DFT results

C3H9ClSi in P21/m, at 4 GPa
functional: HSE06+D3
unit-cell edge length a: 5.723 Å
unit-cell edge length b: 7.008 Å
c-axis length: 6.097 Å
density ρ: 1.476 g cm⁻³
nearest-neighbor distance averaged over all atoms: 1.212 Å
shortest bond length from H to its first coordination sphere: 1.085 Å
lab value: C3H9ClSi (P21/m): a = 6.292, b = 7.735, c = 6.745 Å (single crystal, 157 K, single-crystal X-ray diffraction, on the paper's own axes)

monoclinic Ga4Sn in C2/m
functional: r2SCAN
formation energy: 0.11 eV atom⁻¹

AgPSe2 in P212121
functional: r2SCAN+rVV10
formation energy: -0.03 eV atom⁻¹

orthorhombic Nb2ZrC3 in Immm
functional: r2SCAN+SOC
formation energy: -0.82 eV atom⁻¹